compound  symmetry  theory  volume per atom [A^3/atom]  measured
InGe$_{2}$NbO$_{8}$  I$\bar{4}$m2, No. 119  DFT (r2SCAN)  11.4  -
ZrPd$_{6}$Te  P4/mmm, No. 123  DFT (r2SCAN)  16.4  -
FePd$_{2}$Pt  P4/mmm, No. 123  DFT (PBEsol)  14.1  -
TlInTeS$_{4}$  I$\bar{4}$, No. 82  DFT (PBEsol)  26.0  -
Sc$_{4}$GaN$_{2}$S  P$\bar{6}$m2, No. 187  DFT (r2SCAN)  15.1  -
MgRh$_{4}$Zn$_{8}$  I4/mmm, No. 139  DFT (r2SCAN)  15.2  -
Na$_{2}$ZnSnCl$_{6}$  R3, No. 146  WC  24.4  -
Mg$_{2}$Cu$_{3}$Au$_{4}$  C2/m, No. 12  DFT (r2SCAN)  15.4  -
Sr$_{3}$AsFBr$_{2}$  P4/mmm, No. 123  PET-MAD-S 1.6 (machine-learned potential)  32.5  -
Ag$_{3}$AuF$_{12}$  P$\bar{1}$, No. 2  DFT (r2SCAN)  14.4  -
h-tungsten trioxide  P6/mmm, No. 191  PET-MAD-S 1.6 (machine-learned potential)  14.9  volume 14.99 Å³/atom (diffraction)
La5Sc4Pt4  I4/m  DFT (r2SCAN)  25.8  -
HfSnS$_{4}$  P2$_{1}$/m, No. 11  HSE06+D3  23.2  -
Mg$_{2}$InGa$_{4}$  P1, No. 1  DFT (r2SCAN)  20.2  -
Bi$_{2}$V$_{3}$S$_{6}$  P6$_{3}$/mcm, No. 193  DFT (r2SCAN)  21.1  -
ScCo$_{3}$  P6$_{3}$/mmc, No. 194  DFT (r2SCAN)  13.3  -